First-principles data

titanite-type CaSi2O5 [C2/c] by HSE -> calculated Eg 6.96 eV
sarcopside-type cobalt phosphate [P2_1/c] by HSE -> calculated Eg 4.49 eV
La5InS8 [I-4] by HSE -> calculated Eg 1.44 eV
Ti10ON [P-1], +1% uniaxial strain along [001] by HSE -> calculated Eg 0.00 eV
Ta3Ti3Ir2 [R32] by r2SCAN+rVV10 -> calculated Eg 0.00 eV
KBiHf2O6 [R3] by DSH -> calculated Eg 5.80 eV
Lu15W8TcO48 [P1] by HSE -> calculated Eg 1.42 eV
ordered InAs0.25Sb0.75 [C2/m] by DFT-LDA -> calculated Eg 0.00 eV
manganese metasilicate [R-3], +1.6% biaxial strain in the (0001) plane, other dimensions held by HISS -> calculated Eg 6.37 eV
Sr2MoO4 [Immm] by HSE -> calculated Eg 0.00 eV; vs observed: Sr2MoO4 (I4/mmm): band gap = 0 eV (a metal, no gap)
spinel cadmium chromium selenide by r2SCANh -> calculated Eg 1.36 eV; vs observed: optical gap = 1.35 eV (spinel, 190 K, optical absorption edge)
Fr2EuCl4 [I4/mmm] by HSE -> calculated Eg 2.61 eV
Tl2CuAsO4 [P21/c] by HSE -> calculated Eg 2.48 eV
MnFeGa [I4mm], (110) surface, 5.5 Å film by GGA-PBEsol (remark: doubtful) -> calculated Eg 0.00 eV
Ca4AsNSe [I4mm] by HSE -> calculated Eg 1.80 eV
MgZn3O4 [P3m1], +2.25% uniaxial strain along [0001], other dimensions held by PBE0 -> calculated Eg 3.53 eV; vs observed: Mg0.25Zn0.75O (alloy, wurtzite, P63mc): band gap = 3.8 eV (film, 300 K, optical absorption)